Simulation summary

Within HSE06@PBE, sellaite (MgF<sub>2</sub>) (-4.5% strain along [100], no Poisson relaxation) is found to have a theoretical band gap of 9.66 eV. Experiment gives unstrained MgF2 (P42/mnm) a band gap of 12.0 eV. orthorhombic chromium iron aluminum boride CrFeAlB<sub>2</sub> (space group Cmcm, No. 63) (double counting: fixed, kelvin: 600) was studied in PBEsol+DMFT at 600 K with a fixed double counting, where its magnetic ions' share of the states at the poorer edge of the gap by DMFT, taken as 0 if there is no gap or a wide band sets it equals 0.0 %. Within PBE, rhombohedral CaZnC<sub>2</sub>O<sub>6</sub> (space group R-3, No. 148) is found to have a volume of 11.1 Å³/atom. Within revPBE, cubic ordered Mg<sub>2</sub>Sn<sub>0.75</sub>Ge<sub>0.25</sub> (space group Pm-3m, No. 221) is found to have a highest zone-centre vibration of the computed cell of 291.3 cm⁻¹ and an energy of mixing from Mg2Ge and Mg2Sn in the Fm-3m structure of 10.66 meV/atom. ZrNb3Ru4 (space group Im-3m) was studied in PBE, where its energy of formation equals -0.28 eV/atom. Within r2SCAN+rVV10, orthorhombic platinum tantalum telluride PtTaTe<sub>5</sub> (space group Cmcm, No. 63) is found to have a density of 8.52 g/cm³, an energy above competing phases of -9 meV/atom, a cohesive energy of 4.24 eV/atom and a states at Fermi level of 0.20 per eV per atom. Within r²SCAN, tetragonal radium barium copper arsenide RaBaCu<sub>4</sub>As<sub>4</sub> (space group P4mm, No. 99) is found to have an energy of formation of -0.55 eV/atom. Within r²SCAN, rhombohedral Mg<sub>2</sub>TiSiO<sub>6</sub> (space group R3, No. 146) is found to have a volume of 9.5 Å³/atom. Within PBEsol, tetragonal perovskite PbTiO<sub>3</sub> (P = 20 GPa) (remark: doubtful) is found to have a transverse speed of sound in a polycrystal of 3.272 km/s and an elastic Debye temperature of 490.3 K. In the lab, PbTiO3 (P4mm) at ambient pressure shows a Debye temperature of 337 K (polycrystal, calorimetric, specific heat). Within HSE06, orthorhombic lithium copper manganese sulfide LiCuMnS<sub>2</sub> (space group Fdd2, No. 43) is found to have a volume of 18.2 Å³/atom. orthorhombic RbTaO<sub>2</sub>(OH)<sub>2</sub> (space group Pnma, No. 62) was studied in GW (G0W0@r2SCAN), where its theoretical band gap equals 5.18 eV. Within PBE, rhombohedral ordered Si<sub>0.5</sub>Sn<sub>0.5</sub> (space group R-3m, No. 166) is found to have a theoretical band gap of 0.00 eV. Within PBE, orthorhombic CuZnTeI (space group Pmm2, No. 25) is found to have a density of 5.42 g/cm³, an energy above competing phases of 86 meV/atom and a cohesive energy of 2.37 eV/atom. Within r2SCAN+rVV10, Ho2CdSb4 (space group P-4m2) (remark: 4f moments left out) is found to have a net moment of 0.00 μB/atom. Within PBEsol, bcc Rb is found to have a volume of 86.3 Å³/atom. In the lab, it shows a volume of 88.56 Å³/atom (90 K, diffraction). Within PBE, CsCl-type TmAu (space group Pm-3m) is found to have a shear modulus of 35.6 GPa and a Young's modulus of 95 GPa. C15 ZrMo<sub>2</sub> (under biaxial strain of +2.4% in the (001) plane) was studied in PBEsol, where its density equals 8.643 g/cm³, its mean distance to the nearest neighbour equals 2.793 Å, its shortest distance from Mo to its first shell of neighbours equals 2.658 Å, its longest distance from Mo to its first shell of neighbours equals 2.726 Å and its strain normal to the (001) plane equals -2.813 %. Measurements on unstrained ZrMo2 (C15 Laves, Fd-3m) find a density of 8605 kg/m³ (polycrystal, theoretical density from lattice constant, XRD). Within r2SCAN+U, orthorhombic neodymium manganese oxide NdMnO<sub>3</sub> (space group Pnma, No. 62) is found to have a density of 6.79 g/cm³ and an energy above competing phases of -60 meV/atom. Within r²SCAN, ReRaO3 (space group #221) is found to have an energy of formation of -2.19 eV/atom. Within PBE, tetragonal InAl<sub>2</sub>NAs<sub>2</sub> (space group I-4m2, No. 119) is found to have a lowest optical phonon at the zone centre (negative if imaginary) of 57.47 cm⁻¹. tetragonal Tl<sub>2</sub>TeBr<sub>6</sub> (space group I4/m, No. 87) was studied in a fit to the RPA's screening (on r2SCAN's bands), where its inverse range of the screening equals 1.16 Å⁻¹. monoclinic ordered Ge<sub>1.5</sub>Si<sub>1.5</sub>N<sub>4</sub> (space group C2, No. 5) (+0.5% axial strain in the [100] direction) was studied in PET-MAD-S 1.6 (machine-learned potential), where its energy relative to the unstrained cell equals 0.292 meV/atom and its uniaxial stress, positive in tension equals 1.798 GPa. Within r2SCAN+rVV10, orthorhombic Ti<sub>2</sub>N<sub>2</sub>Se (space group Immm, No. 71) is found to have a density of 4.63 g/cm³ and a cohesive energy of 5.99 eV/atom. Within r2SCAN+rVV10, triclinic Nb<sub>9</sub>O<sub>18</sub>I<sub>10</sub> (space group P-1, No. 2) is found to have a density of 5.13 g/cm³, an energy above competing phases of 11 meV/atom and a cohesive energy of 5.59 eV/atom. Within r²SCAN, wolframite-type GaTaO<sub>4</sub> is found to have a mean electron mass of 1.00 m_e. rock-salt MnTe (space group Fm-3m) was studied in r2SCAN+rVV10, where its density equals 6.23 g/cm³, its energy above competing phases equals 57 meV/atom and its cohesive energy equals 3.49 eV/atom. In experiments on MnTe (P63/mmc), the cohesive energy is 585 kJ/mol, or 3.03 eV per atom (heats of formation). In experiments on MnTe (hexagonal, P63/mmc), the density is 6 g/cm³ (298 K). CuAu-ordered GaP<sub>0.5</sub>As<sub>0.5</sub> (space group P-4m2, No. 115) was studied in PBEsol, where its elastic Debye temperature equals 376.8 K. hexagonal IrCo<sub>3</sub> intermetallic (space group P-6m2, No. 187) (under biaxial strain of +1% in the (0001) plane) was studied in PBE, where its density of states within about 0.2 eV of the Fermi level equals 1.235 states/eV per atom, its mean Fermi velocity equals 2.635 10⁵ m/s, its spin polarisation near the Fermi level equals -4.55 % and its largest spin moment on one atom equals 1.746 μB. antifluorite K2O (space group Fm-3m) was studied in PBE, where its Poisson's ratio (Hill average) equals 0.303, its longitudinal speed of sound in a polycrystal equals 4.400 km/s, its transverse speed of sound in a polycrystal equals 2.338 km/s and its elastic Debye temperature equals 275.9 K. Within r2SCAN+rVV10, monoclinic WTeSe (space group Pm, No. 6) is found to have a net moment of 0.00 μB/atom. Within r²SCAN, rhombohedral Li<sub>2</sub>PdTeO<sub>6</sub> (space group R3, No. 146) is found to have an energy of formation of -1.34 eV/atom. tetragonal potassium copper selenide KCu<sub>2</sub>Se<sub>2</sub> (space group I4/mmm, No. 139) was studied in r²SCAN, where its least plasma energy over polarisations equals 1.48 eV, its share of sunlight that a flat surface absorbs equals 68 % and its ratio of the second-greatest to the greatest of the three principal plasma energies equals 1.